Values from experiment

FeF2 (rutile, P42/mnm, 6 atoms per cell) | measured | unit-cell volume 73 Å³
Ba2PrCu3O7 (Pmmm, Z = 1, diffraction) | measured | unit-cell volume 178.2 Å³
C12H10Cl2N2O4Pd (P-1, 31 atoms per cell, 295 K, diffraction) | measured | unit-cell volume 354.5 Å³
C6O5N4Cl2 (P212121, 68 atoms per cell, 170 K, diffraction) | measured | unit-cell volume 972 Å³
CaGa2 (AlB2 type, P6/mmm, 3 atoms per cell) | measured | unit-cell volume 69.53 Å³
LaCl3 (hexagonal, P63/m, Z = 2) | measured | unit-cell volume 211.6 Å³
BaSi6 (Cmcm, 28 atoms per cell, 293 K, diffraction) | measured | unit-cell volume 555.5 Å³
MnO (rock salt, Fm-3m, 8 atoms per cell) | measured | unit-cell volume 87.65 Å³
BaMnGaF7 (C2/c, Z = 8, 293 K, diffraction) | measured | unit-cell volume 1076 Å³
Sb2ZnO4 (Pb3O4 type, P42/mbc, Z = 4) | measured | unit-cell volume 426.8 Å³
TmH2 (β (fluorite), Fm-3m, 12 atoms per cell, 300 K) | measured | unit-cell volume 132.1 Å³
C10H8I3InO2 (P-1, Z = 2, 123 K, diffraction) | measured | unit-cell volume 766.4 Å³
CaBe2Ge2 (P4/nmm, Z = 2, diffraction) | measured | unit-cell volume 160.3 Å³
DyS (cubic, Fm-3m, 8 atoms per cell) | measured | unit-cell volume 165.5 Å³
FeO (fcc, Fm-3m, Z = 4) | measured | unit-cell volume 80.06 Å³
NaYSiO4 (Pna21, Z = 4, diffraction) | measured | unit-cell volume 365 Å³
Co2As (P-62m, Z = 12, diffraction) | measured | unit-cell volume 446.4 Å³
Ba3V4O13 (C2/c, 80 atoms per cell, diffraction) | measured | unit-cell volume 1335 Å³
Zr5Ir3 (P6122, 48 atoms per cell, diffraction) | measured | unit-cell volume 964.1 Å³
ZnPH5CNO4 (C2/c, Z = 8, 293 K, diffraction) | measured | unit-cell volume 979.6 Å³
RuSe2 (pyrite type, Pa-3, Z = 4, X-ray diffraction) | measured | unit-cell volume 209.1 Å³
CsCu2Br3 (Cmcm, 24 atoms per cell, diffraction) | measured | unit-cell volume 708.6 Å³
MnSb2H8S4N4 (C2/c, 76 atoms per cell, 293 K, diffraction) | measured | unit-cell volume 1015 Å³
RuSe2 (Pa-3, Z = 4, diffraction) | measured | unit-cell volume 209.1 Å³
ErRu2Ge2 (CeAl2Ga2 type, I4/mmm, Z = 2) | measured | unit-cell volume 173.8 Å³
Zr2Ni12P7 (P-6, 21 atoms per cell, diffraction) | measured | unit-cell volume 250.4 Å³
C9H7BrCl3N3 (P21, Z = 2, 293 K, diffraction) | measured | unit-cell volume 613.8 Å³
C33H20 (I-4, 106 atoms per cell, 293 K, diffraction) | measured | unit-cell volume 1208 Å³
GeTe (R3m, hexagonal axes, 6 atoms per cell, polycrystal, 295 K, XRD) | measured | unit-cell volume 160.1 Å³
UO3 (P-3m1, 4 atoms per cell, X-ray diffraction) | measured | unit-cell volume 56.92 Å³
CaAlBO4 (Ccc2, Z = 8, diffraction) | measured | unit-cell volume 721.9 Å³
SiH9C3NO (P21/c, Z = 4, 293 K, diffraction) | measured | unit-cell volume 612.4 Å³